According to r2SCAN, Ca2MgGeN (P4/mmm) has a reflection dip wavelength λ_dip of 570 nm and a reflectance at the dip minimum of 26 %. At the r²SCAN+rVV10 level, CaAgHgCl5 (C2/c) shows a calculated lowest direct bandgap of 2.40 eV and a calculated band-gap energy (incl. SOC) of 2.39 eV. At the a learned potential level, a-GaGeSe (atomic ratio Ga:Ge:Se = 13:39:48) shows a ρ_mass of 4.721 g/cm^3, a number of atoms per unit volume of 37.759 atoms/nm³ and a mean coordination number ⟨r⟩ of 3.211. According to r²SCAN shifted to the HSE06 gap, BaCa2OsO6(O2) (P-1) has a calculated absorption onset relative to the band gap of 0.35 eV, an optical absorption edge at 10 μm⁻¹ (direct transitions only) of 2.12 eV, an α at 589 nm (direct transitions only) of 9.6 per μm and a maximum theoretical PV efficiency for a 0.5-micrometer-thick absorber (direct absorption only) of 22.7 %. According to r²SCAN+rVV10, C4H8N2O6U (C2/c) has an avg. Bader charge (N) of -0.76 e, an avg. Bader charge (H) of 0.19 e, an avg. Bader charge (U) of 3.07 e, an avg. Bader charge (C) of 0.69 e and an avg. Bader charge (O) of -0.97 e. According to r2SCAN, BaAgSn3 (I4mm) has a stiffness matrix element C11 of 66.4 GPa, a stiffness matrix element C12 of 44.8 GPa, a stiffness matrix element C13 of 35.9 GPa, a stiffness matrix element C33 of 76.7 GPa, a stiffness matrix element C44 of 27.2 GPa and a stiffness matrix element C66 of 17.6 GPa. At the TM level, copper tantalum selenide (P-43m) shows a calculated band-gap energy of 0.42 eV. As measured, it has a band gap of 2.43 eV (powder, optical absorption). According to r2SCAN, B2 PdCu (Pm-3m) (remark: doubtful: the average over energy may be far from the value at the Fermi level itself, and can even change the other way) has a density of states within about 0.4 eV of the Fermi energy of 1.009 states/eV per atom.